At the HSE06 level, scheelite-type holmium vanadate (remark: 4f levels left out) shows a calculated band gap of 4.31 eV. In the lab, HoVO4 (I41/amd) shows a band gap of 3.79 eV (optical absorption).

According to HSE06@PBE, trigonal HfSn₄S₈Se₂ (P3m1, #156) has a calculated band gap of 1.36 eV.

According to vdW-DF-cx, zinc-blende hafnium(IV) carbide (F-43m, #216) has a calculated band gap of 0.20 eV.

According to revPBE, a two-dimensional (2D) nanosheet of BiSbTe₃ has a calculated band gap of 0.85 eV.

According to HSE06, In5AlN6 (P3m1) has a calculated band gap of 1.05 eV.

At the PBE level, orthorhombic ThMoB₂ (thorium molybdenum boride) (Pnma, #62) shows a calculated band gap of 0.00 eV.

According to HSE06, alpha-caesium chloride (Pm-3m, #221) has a calculated band gap of 6.66 eV. In experiments on it, the band gap is 8.3 eV (CsCl type, mostly low-temperature values).

According to r2SCAN+rVV10, NaAg2PS4 (I-42m) has a calculated band gap of 0.95 eV.